First-principles data

1. HgMnSSe in P3m1, on the lattice of HgZnSSe: WC magnetization M 1.2 μ_B/atom
2. tetragonal Sn2AcKO6 in P4/mmm, #123: r2SCAN+rVV10 energy relative to the most stable decomposition products 19 meV/atom, cohesive energy 5.34 eV/atom
3. AlCl3 in C2/m: r2SCAN+rVV10 mass density 2.51 g/cc, energy relative to the most stable decomposition products -531 meV/atom, cohesive energy 3.78 eV/atom [observed: density = 2.44 g/cm³ (D015), cohesive energy = 333.6 kcal/mol]
4. triclinic NbLi4NaO5 in P-1, #2: r2SCAN enthalpy of formation -2.4 eV/atom
5. BaBi3 in Pm-3m: PBEsol lowest Γ-point phonon frequency excluding acoustic modes (imaginary reported as negative) 45.90 cm⁻¹
6. rock salt zinc oxide, at 6 GPa: GW (G0W0@PBE) calculated band gap E_g 2.4 eV [observed: ZnO (wurtzite, P63mc) at ambient pressure: band gap = 3.37 eV]
7. orthorhombic SnSi3 in Cmcm, #63: HSE06@PBE calculated band gap E_g 0.8 eV
8. tetragonal germanium dioxide in I41/amd, #141: r2SCAN atomic volume 10 Å^3/atom [observed: GeO2 (P42/mnm): volume = 9.26 Å³/atom (diffraction)]
9. purple plague (AuAl2) in Fm-3m, #225, (001)-plane biaxial strain: -1%: PBEsol mass density 7.755 g/cc, average nearest-neighbor distance ⟨d_NN⟩ 2.594 Å, shortest center-to-vertex distance in the Al coordination polyhedron 2.594 Å, maximum distance from Al to its first-shell neighbors 2.594 Å, ε_⊥ (normal to the (001) plane) 1.372 % [observed: unstrained AuAl2 (fcc, Fm-3m): density = 7.71 g/cm³ (X-ray density from lattice constant)]
10. Mo5GaGe2 in I4/mcm: PBEsol, quasi-harmonic to first order average linear thermal expansion coefficient at 300 K (PBEsol) 7.5 ×10⁻⁶ K⁻¹, average linear thermal expansion coefficient from 300 to 1000 K calculated with PBEsol 8.0 ×10⁻⁶ K⁻¹, GGA-PBEsol mean Grüneisen coefficient at 300 K 1.93, α_V B_T (300 K, PBEsol) 5.11 MPa/K
11. CaAlTaO5 in C2/c: HSE06 enthalpy of formation -3.2 eV/atom
12. HfTa2CN2 in P3m1, on the lattice of HfZr2CN2: PBEsol density of electronic states g(E) within roughly 0.2 eV on either side of the Fermi level 0.409 states/eV per atom, direction-averaged Drude plasma frequency 7.454 eV, basal-plane Drude plasma energy ħω_p 7.570 eV, free-carrier plasma energy in the c direction 7.217 eV, ⟨ρλ⟩ (orientational average) 7.261 10⁻¹⁶ Ω m², basal-plane ρλ 7.001 10⁻¹⁶ Ω m²
13. MnS in P63/mmc: r2SCAN calculated smallest valence-to-conduction band separation at the same k-point 1.53 eV
14. monoclinic Zr5HfN6 in C2/m, #12: PW91 calculated band gap E_g 0.0 eV
15. monoclinic Ru4SbTe7 in Pm, #6: vdW-DF-cx atomic volume 23 Å^3/atom
16. fluorite-type lanthanum dihydride in Fm-3m, #225, (001)-plane biaxial strain: +1%: PET-MAD-S 1.6 (machine-learned potential) atomic volume 15 Å^3/atom [observed: unstrained LaH2 (Fm-3m): volume = 15.17 Å³/atom (diffraction)]
17. hexagonal BiAuK2 in P63/mmc, #194: r2SCAN+rVV10 enthalpy of formation -0.4 eV/atom
18. monoclinic FeCsO2 in C2/c, #15: r2SCAN+U calculated band gap E_g 2.9 eV
19. rhombohedral Ge7Si3 in R3m, #160, (0001)-plane biaxial strain: -1.5%: HSE06 calculated minimum vertical band gap 1.281 eV
20. β-gallium oxyhydroxide in Pmn21, #31: HSE06 calculated band gap E_g 5.2 eV [observed: GaO(OH) (α, orthorhombic, Pnma): optical gap = 5.27 eV (direct allowed, sol-gel film on quartz annealed at 300 C, UV-VIS absorption)]
21. tetragonal RbIF in I4/mmm, #139: HSE06 calculated band gap E_g 2.3 eV
22. tetragonal HgNa2O2 in I4/mmm, #139, -4.5% biaxial (001) strain at constant perpendicular cell length: r2SCAN electron band mass 0.57 m_e
23. orthorhombic Zn2NBr in Pnma, #62: PBE magnetization M 0.0 μ_B/atom
24. galena (lead sulfide): LDA compression modulus 65 GPa [observed: bulk modulus = 52.88 GPa (galena, 298 K)]